DFT results

Y2NiSi (Amm2), keeping the Y2IrSi lattice | DFT (r2SCAN) | frequency of the lowest Γ-point optical mode (negative values denote imaginary frequencies): 110.5 cm^-1
Ba2LaTaO6 (C2/m), (001) in-plane biaxial strain of -1% | G0W0+BSE (remark: doubtful) | lowest direct exciton binding energy: 0.624 eV | refractive index at 589 nm including excitonic effects: 2.149
c-BP | optPBE-vdW | calculated direct gap Eg,dir: 3.468 eV; vs expt.: BP (F-43m): smallest direct gap = 4.25 eV (film, photo- and electroreflectance)
MgPb2SSe2 (Cmc21) | PET-OMat-S (machine-learned potential) | volume per atom: 28.3 Å³/atom
Ag7Zr6F31 (R-3) | DFT (r2SCAN) | Bader partial charge averaged over Ag sites: 0.83 e | Bader partial charge averaged over Zr sites: 2.91 e | Bader partial charge averaged over F sites: -0.75 e
BaSb2Se4 (P21/c), Co substitutional on Sb, atomic position 4e: 0.4, 0.03, 0.59 | hybrid DFT (HSE06) | charge-state transition level (0/-1) referenced to the VBM: 0.01 eV | charge-state transition level (0/-1) under the CBM: 1.64 eV
CuHg2GaSe4 (I-42m) | GW (G0W0 from HSE06) | quasiparticle renormalization factor Z at the VBM: 0.72 | quasiparticle renormalization factor Z at the CBM: 0.76
BaSrMnS3 (Pnma) | r2SCAN+rVV10 | electron effective mass mn* (density of states): 0.71 m₀ | NC (300 K): 1.5e+19 per cm³ | splitting between the lowest CB and the next like-spin CB: 0.06 eV | effective mass (holes): 4.7 m₀ | valence-band density-of-states effective mass: 4.3 m₀ | effective density of states in the valence band at 300 K: 2.2e+20 per cm³
ordered GeTe0.25Se0.75 (R3m) | r2SCAN+rVV10 | average phonon frequency ⟨ω⟩: 116 cm^-1 | Debye temperature θD from the average phonon frequency: 223 K | maximum phonon gap width Δω_max: 0 cm^-1 | vibrational energy at 0 K: 21.6 meV per atom | cV(298 K): 0.296 kJ/(kg K)
Cr4Re (I4/m) | DFT (r2SCAN) | largest atom-resolved magnetic moment: 2.00 μ_B | μ0M: 0.00 T | absolute spin polarisation at the Fermi level: 0.00 % | energy gain of the FM state over the most stable alternative spin configuration: -159 meV per magnetic atom
ThCu2As2 (Pnma), (011) surface | DFT (r2SCAN) | surface formation energy: 1.08 J m-2
BaBe2NiB2O6F2 (P-3) | PET-OMat-S (machine-learned potential) | frequency of the lowest Γ-point optical mode (negative values denote imaginary frequencies): 97.42 cm^-1
Ag3SF2 (C2/m), Br substitutional on S, 1/5 substitution | r2SCAN-L | DOS within ~0.4 eV of EF: 0.296 states/eV per atom
cubic Laves phase NdMg2 (111) grown on cuprite Cu2O (111) | r2SCAN+rVV10 (remark: this method failed a lab check: work of separation) | work per unit area to separate the interface into two free surfaces: 2.81 J m-2
Si16Sb16Se68 glass | r2SCAN+rVV10 (remark: a learned potential made the glass) | density ρ: 4.240 g cm⁻³ | elastic modulus (E): 14.387 GPa | average coordination number: 2.533 | average bond length: 2.438 Å | energy of formation: -0.260 eV atom⁻¹
CaIr2Ge2 (I4/mmm) | DFT (r2SCAN) | E_f: -0.74 eV atom⁻¹
Sr6CrN5 (P63/mcm) | hybrid DFT (HSE06) | maximum absolute local magnetic moment on Cr (atomic-sphere integration): 0.91 μ_B
Nd4ZnTe3 (Pm-3m) | r2SCAN+rVV10 | volume per atom: 30.9 Å³/atom
KAmO3 (Pm-3m) | DFT (r2SCAN) | average electron effective mass: 2.90 m₀
MoBr3 (P63/mcm), evaluated at temperature T = 300 K | r2SCAN+U+rVV10 | lattice contribution to the thermal conductivity parallel to a: 0.73 W/(m·K) | lattice thermal conductivity along the b axis: 0.73 W/(m·K) | lattice thermal conductivity along [001]: 14 W/(m·K)
LuAsO4 (I41/amd), at 6 GPa | DFT (PBEsol) | frequency of the lowest Γ-point optical mode (negative values denote imaginary frequencies): 34.78 cm^-1 | mean electronic dielectric constant ε∞: 3.751 | long-wavelength index of refraction (isotropic average): 1.937 | optical birefringence (extraordinary minus ordinary): 0.125
Pt4S4Se3Te (Pm), Bi substitutional on S (site 3 of 4), 1/8 substitution | HSE06+D3(BJ) | substitution energy E_sub: 0.68 eV
MgHfNiRh (F-43m) | DFT (r2SCAN) | Fermi-level density of states g(EF) in the presence of SOC: 0.62 per eV per atom | cohesive energy per atom with spin-orbit coupling (SOC): 4.97 eV atom⁻¹
Ba3MgGeN4 (Pnna) | DFT (r2SCAN) | elastic stiffness C11: 132 GPa | elastic stiffness C12: 41.5 GPa | elastic stiffness C13: 59.0 GPa | elastic stiffness C22: 160 GPa | elastic stiffness C23: 19.2 GPa | elastic stiffness C33: 113 GPa
BaRh2P4 (I4/mmm) | DFT (r2SCAN) | Bader partial charge averaged over Ba sites: 1.36 e | Bader partial charge averaged over Rh sites: -0.26 e | Bader partial charge averaged over P sites: -0.21 e
BiMn2O5 (Pbam) | r2SCAN+rVV10 | volume per atom: 11.4 Å³/atom; vs expt.: volume = 11.59 Å³/atom (diffraction)
LaI3 (Cmcm), evaluated at temperature T = 300 K | r2SCAN+rVV10 | frequency ω at which the normalized cumulative κL of 100 nm grains reaches 50%: 39 cm^-1 | frequency ω at which the normalized cumulative κL of 100 nm grains reaches 90%: 105 cm^-1
FeNi9Cu2 (P4/mmm) | r2SCAN + SOC | MCA constant: -0.34 MJ/m³ | μ₀M_spin: 0.77 T
CuHgTlTe3 (Cm) | r2SCAN+SOC (remark: doubtful: it includes the strain energy of another functional's geometry) | E_f: -0.19 eV atom⁻¹
TiN (001) bonded to LaPO4 (010) (monazite type) | r2SCAN+rVV10 (remark: this method failed a lab check: a work of adhesion's change between two substrates) | reversible work per unit area to separate the interface into two free surfaces: 0.66 J m-2 | work of adhesion (capped at twice the metal surface energy): 0.66 J m-2 | contact angle: 129 degrees
RuCuAl2 (R3m) | DFT (r2SCAN) | bulk resistivity at room temperature: 23.3 μΩ·cm
RbAcPd2H6 (C2/c) | DFT (r2SCAN) | volume per atom: 17.1 Å³/atom